DFT results

ZnFe2F6 (P4_2/mnm, No. 136) by r2SCAN+U -> energy above the convex hull 4 meV/atom, crystallographic density Dx 4.48 g/cc
LaNiAl4 (Cmcm, No. 63) by r2SCAN -> ΔHf -0.55 eV atom⁻¹
LaCuNb2O7Cl (Pbam) by r2SCAN -> ΔHf -2.69 eV atom⁻¹
FePS (Pmn2_1, No. 31) by r2SCAN -> highest spin moment in any atom-centred sphere 0.97 μB, mean spin-splitting energy over the uppermost 1 eV of the occupied bands 0.091 eV, mean spin splitting ⟨ΔEs⟩ of the empty bands (lowest 1 eV) 0.065 eV, maximum spin polarisation of the current 22 %, min E(other magnetic orders) − min E(altermagnetic orders) 0.5 meV per magnetic atom
TlZn2F5 (Cmcm, No. 63) by r2SCAN -> computed Eg^dir (with SOC) 4.00 eV
Pd2AuTe6 (P-31m, No. 162), ordering with P-31m symmetry, 33% of pairs unlike by OFR2 (remark: doubtful: it includes the strain energy of another functional's geometry) -> ΔHf -0.26 eV atom⁻¹
YAmO4 (R-3m) by r2SCAN -> Js 0.61 T, spin polarization P at the Fermi energy 100 %
MnCo3Ni (Cm, No. 8) by LDA (remark: doubtful) -> electronic DOS in a window of about ±0.4 eV centered on the Fermi energy 1.551 states/eV per atom, spin polarisation near the Fermi level -21.35 %, maximum site-projected spin moment 1.207 μB
tin tetrahydride (C2/c, No. 15) by LDA -> lowest optical phonon frequency at Γ (imaginary shown as negative) 32.48 cm^-1
LiPm2FeO6 (R-3, No. 148) by r2SCAN+U -> electron band mass 3.20 m₀
MoxW1−xS2 (x = 0.5)/ZrSe2 bilayer by HSE06 with r2SCAN's spin-orbit shift -> computed band gap Eg of ZrSe2 1.075 eV, computed band gap Eg of Mo0.5W0.5S2 2.051 eV
Ba2HOBr (Cmme) by r2SCAN+rVV10 -> main component Vzz of the EFG tensor at Br -3.06 ×10²¹ V/m², ηQ(Br) 0.17, Br quadrupolar coupling constant CQ (absolute value) 22.8 MHz, highest-frequency Br NQR line 11.5 MHz
ZnGa2GeN4 (I-42m, No. 121) by GW (G₀W₀@r2SCAN) -> computed minimum vertical gap between the valence and conduction bands 3.24 eV, quasiparticle weight at the valence band maximum 0.78, quasiparticle renormalization factor Z at the CBM 0.82, computed Eg (with SOC) 3.24 eV, computed Eg^dir (with SOC) 3.24 eV [experiment: ZnGa2GeN4 (alloy, P63mc): band gap = 3.02 eV]
BABF (P-62c, No. 190), H_i by r2SCAN with HSE06 band edges -> (+/-) charge transition level above the VBM 4.85 eV, (+/-) charge transition level below the CBM 3.45 eV
BaSr3Pd (I4mm, No. 107) by r2SCAN+rVV10 (remark: metallic, and in good metals electrons carry most of the heat) -> K/μ 1.53, longitudinal acoustic velocity 2.80 km s⁻¹, shear wave velocity 1.65 km s⁻¹, average sound velocity 1.83 km s⁻¹, Debye temperature θD 151 K, minimal lattice thermal conductivity (k_min) 0.26 W/(m K)
LaMg2Cu2Ge2 (R-3m, No. 166) by r2SCAN -> imaginary dielectric function ε2 (interband only) at 3 eV 19, imaginary dielectric function ε2 (interband only) at 5 eV 7.9